DFT results

aluminum titanium oxide Al$_4$TiO$_8$ (C2/m) / GW (G0W0@r2SCAN) / calculated minimum direct energy gap 5.20 eV / quasiparticle residue at the top of the valence band 0.76 / quasiparticle weight at the conduction band minimum 0.76
iron rhenium oxide FeRe$_2$O$_8$ (C2/m) / r2SCAN+U+rVV10 / calculated minimum direct energy gap 1.80 eV / calculated SOC-corrected band gap 1.55 eV
C7H8BiBr3Te (P21/c) / HSE / calculated minimum direct energy gap 3.24 eV / calculated SOC-corrected band gap 2.64 eV / calculated E$_g$^dir (with SOC) 2.68 eV
K2NaNbOF5 (I4mm) / HSE / calculated minimum direct energy gap 3.29 eV
strontium tin oxide Sr$_2$Sn$_3$O$_8$ (C2/m) / r²SCAN / calculated minimum direct energy gap 3.44 eV / calculated SOC-corrected band gap 3.07 eV
strontium indium aluminum selenide Sr$_2$InAlSe$_5$ (Cmc2$_1$) / HSE / calculated minimum direct energy gap 2.18 eV / calculated SOC-corrected band gap 2.08 eV
strontium scandium neptunium oxide SrScNpO$_6$ (P$\bar{3}$1c) / HSE / calculated minimum direct energy gap 3.14 eV / calculated SOC-corrected band gap 2.81 eV / calculated E$_g$^dir (with SOC) 2.81 eV
potassium europium mercury selenide KEuHgSe$_3$ (Cmcm) / HSE / calculated minimum direct energy gap 0.59 eV
magnesium manganese nitride Mg$_3$Mn$_2$N$_4$ (P1) / r²SCAN / calculated minimum direct energy gap 0.64 eV
indium chromium fluoride In$_3$CrF$_6$ (R$\bar{3}$) / HSE / calculated minimum direct energy gap 2.14 eV
thallium silver magnesium selenide TlAgMgSe$_2$ (Cmme) / HSE / calculated minimum direct energy gap 1.98 eV / calculated SOC-corrected band gap 1.72 eV / calculated E$_g$^dir (with SOC) 1.87 eV
monoclinic HgLiNaSe2 (C2/m, #12) / HSE / calculated minimum direct energy gap 1.47 eV / calculated SOC-corrected band gap 1.42 eV / calculated E$_g$^dir (with SOC) 1.42 eV
thulium yttrium chromium oxide TmYCr$_2$O$_8$ (F222) / HSE (remark: 4f levels left out) / calculated minimum direct energy gap 2.32 eV
Pb2GdAl3O8 (Pn-3m) / r²SCAN / calculated minimum direct energy gap 3.57 eV / calculated SOC-corrected band gap 2.82 eV
Hf2 Mo1 O12 P2 (Pbcn) / HSE / calculated minimum direct energy gap 4.79 eV / calculated SOC-corrected band gap 4.79 eV / calculated E$_g$^dir (with SOC) 4.79 eV
Br4 F2 Hf1 Rb2 (C2/m) / HSE / calculated minimum direct energy gap 4.55 eV / calculated SOC-corrected band gap 4.41 eV / calculated E$_g$^dir (with SOC) 4.53 eV
Cu1 In1 S1 Se1 (Cc) / HSE / calculated minimum direct energy gap 1.08 eV / crystallographic density D$_x$ 5.19 g/cm³ / signed distance to the hull of all other phases (positive above) 3 meV per atom; vs observed: Cu1 In1 S1 Se1 (alloy, I-42d): band gap = 1.2 eV
barium cerium plutonium oxide Ba$_2$CePuO$_6$ (P2$_1$/c) / HSE / calculated minimum direct energy gap 3.09 eV
calcium tin fluoride CaSnF$_6$ (R$\bar{3}$) / HSE / calculated minimum direct energy gap 8.13 eV
H1 O4 Rb1 Si1 Sr1 (P2$_1$) / HSE / calculated minimum direct energy gap 5.74 eV / calculated SOC-corrected band gap 5.74 eV
calcium magnesium copper phosphide Ca$_3$Mg$_2$Cu$_2$P$_4$ (P$\bar{3}$m1) / HSE / calculated minimum direct energy gap 1.99 eV / calculated SOC-corrected band gap 0.94 eV
C$_6$H$_6$BrN$_5$ (P2$_1$) / HSE / calculated minimum direct energy gap 3.33 eV / calculated SOC-corrected band gap 3.19 eV
triclinic C8H9CoNO6 (No. 2) / HSE / calculated minimum direct energy gap 3.70 eV
C1 F1 N2 Pr1 (Cmcm) / HSE (remark: 4f levels left out) / calculated minimum direct energy gap 3.96 eV